Simulation summary

* tetragonal TaNb2Zn (P4/mmm): DFT-r2SCAN quadrupole coupling size (Nb) 36.0 MHz, highest NQR line (Nb) 6.00 MHz, field gradient Vzz (Zn) -1.71 ×10²¹ V/m², field gradient's asymmetry (Zn) 0.00, quadrupole coupling size (Zn) 5.05 MHz, highest NQR line (Zn) 1.51 MHz
* calcium carbonate-IIIb, negative charge carriers (e⁻): r2SCAN+SOC Seebeck coefficient at 900 K (doping 1e+18 per cm³) -801 μV/K, Seebeck coefficient at 900 K (doping 1e+19 per cm³) -602 μV/K, Seebeck coefficient at 900 K (doping 1e+20 per cm³) -404 μV/K, Seebeck coefficient at 900 K (doping 1e+21 per cm³) -210 μV/K
* MnCrVS4 (Cm): DFT-r2SCAN (remark: without LO-TO splitting) highest zone-center phonon 361 cm-1
* monoclinic Na2Al2As3 (P2_1/c): PET-MAD-S 1.6 (machine-learned potential) volume 22.8 Å³/atom [observed: volume = 22.70 Å³/atom (diffraction)]
* tetragonal LaPdCuSi2 (I-4m2), (101) surface plane: DFT-r2SCAN surface energy 1.48 J/m2
* K2PrI5 (Pnma): r2SCAN and r2SCAN+rVV10 electronic permittivity 3.94, ionic permittivity 3.78, refractive index 1.98, birefringence 0.058, reflectance below the gap 0.109, electronic polarisability 37.2 Å³ per formula unit
* RbRa4F10 (I4/mmm): DFT-r2SCAN magnetic moment 0.07 μB/atom
* CrIr3 (Pm-3m), +3% uniaxial strain along [111]: MACE-MPA-0 (machine-learned potential) energy relative to the unstrained cell 22.48 meV/atom, uniaxial stress, positive in tension 16.52 GPa